1. rocksalt ZrC: PBEsol lattice parameter along the a axis 4.669 Å, ρ_calc 6.737 g/cm^3, mean NN distance 2.334 Å, min. Zr–1NN distance 2.334 Å, largest Zr–ligand distance in the first coordination shell 2.334 Å [experiment: a = 4.698 Å (cubic), density 6.63 g/cm³ (NaCl type, theoretical density)]
2. intermetallic Ti2TaNbAl12 in Pmmm, orthorhombic, uniaxial strain ∥ [100]: +2%: r2SCAN lattice parameter along the a axis 3.900 Å, lattice constant b 7.590 Å, c lattice constant 8.548 Å, ρ_calc 4.551 g/cm^3, mean NN distance 2.720 Å, min. Al–1NN distance 2.718 Å
3. intermetallic LiPt in P-6m2, hexagonal: PBEsol lattice parameter along the a axis 2.721 Å, c lattice constant 4.193 Å, ρ_calc 12.47 g/cm^3, mean NN distance 2.620 Å [experiment: a = 2.728, c = 4.226 Å (diffraction)]
4. rhodium germanide (RhGe) in Pnma, orthorhombic: r2SCAN lattice parameter along the a axis 5.654 Å, lattice constant b 3.331 Å, c lattice constant 6.417 Å, ρ_calc 9.646 g/cm^3, mean NN distance 2.473 Å, average nearest-neighbor distance around Ge (CN = 8) 2.605 Å [experiment: a = 5.7, b = 3.25, c = 6.48 Å (diffraction, on the paper's own axes), density 9.7 g/cm³ (calculated from X-ray cell)]
5. L1₁-ordered PtCu: r2SCAN lattice parameter along the a axis 2.715 Å, c lattice constant 12.82 Å, ρ_calc 15.74 g/cm^3, mean NN distance 2.650 Å, min. Cu–1NN distance 2.650 Å, largest Cu–ligand distance in the first coordination shell 2.715 Å [experiment: a = 2.7, c = 12.9 Å (L1_1 (rhombohedral, ordered)); PtCu (hongshiite, R-3m): density 15.75 g/cm³]
6. InGaPAs in P3m1, trigonal, substitutional Si impurity at the P site (SiP) (next to 3 Ga and 1 In), x_Si = 25%: PBE lattice parameter along the a axis 4.100 Å, c lattice constant 13.87 Å, average bond length at the dopant site (4 nearest neighbors) 2.520 Å, change in cell volume per atom 0.397 %
7. infinite-layer CaCuO2, under 5 GPa: PBEsol lattice parameter along the a axis 3.787 Å, c lattice constant 3.082 Å, ρ_calc 5.095 g/cm^3, mean NN distance 2.030 Å, min. Ca–1NN distance 2.441 Å, largest Ca–ligand distance in the first coordination shell 2.441 Å [experiment: CaCuO2 (tetragonal, P4/mmm) at ambient pressure: a = 3.85, c = 3.16 Å]
8. tetragonal KHF2, under 4 GPa: PBEsol lattice parameter along the a axis 5.451 Å, c lattice constant 6.439 Å, ρ_calc 2.712 g/cm^3, mean NN distance 1.513 Å, min. K–1NN distance 2.631 Å, largest K–ligand distance in the first coordination shell 2.631 Å [experiment: KHF2 (tetragonal, I4/mcm) at ambient pressure: a = 5.681, c = 6.824 Å; KHF2 (α, I4/mcm) at ambient pressure: density 2.37 g/cm³ (relative density)]
9. O3-NaScO2 in R-3m, rhombohedral: PBEsol lattice parameter along the a axis 3.146 Å, c lattice constant 16.24 Å, ρ_calc 3.576 g/cm^3, mean NN distance 2.199 Å, min. O–1NN distance 2.123 Å, largest O–ligand distance in the first coordination shell 2.123 Å [experiment: a = 3.166, c = 16.27 Å (diffraction)]
10. L12 NbZn3: PBEsol lattice parameter along the a axis 3.881 Å, ρ_calc 8.212 g/cm^3, mean NN distance 2.744 Å [experiment: a = 3.932 Å (Cu3Au type)]
11. GaAlP2 in P3m1: PBEsol lattice parameter along the a axis 3.847 Å, c lattice constant 6.333 Å, ρ_calc 3.246 g/cm^3, mean NN distance 2.359 Å, min. Ga–1NN distance 2.360 Å, largest Ga–ligand distance in the first coordination shell 2.365 Å
12. GaBP2 in P-4m2, tetragonal, biaxial ε∥ = -0.5%, (001) plane: PBEsol lattice parameter along the a axis 3.453 Å, c lattice constant 5.148 Å, ρ_calc 3.854 g/cm^3, mean NN distance 2.097 Å, min. P–1NN distance 2.033 Å, largest P–ligand distance in the first coordination shell 2.287 Å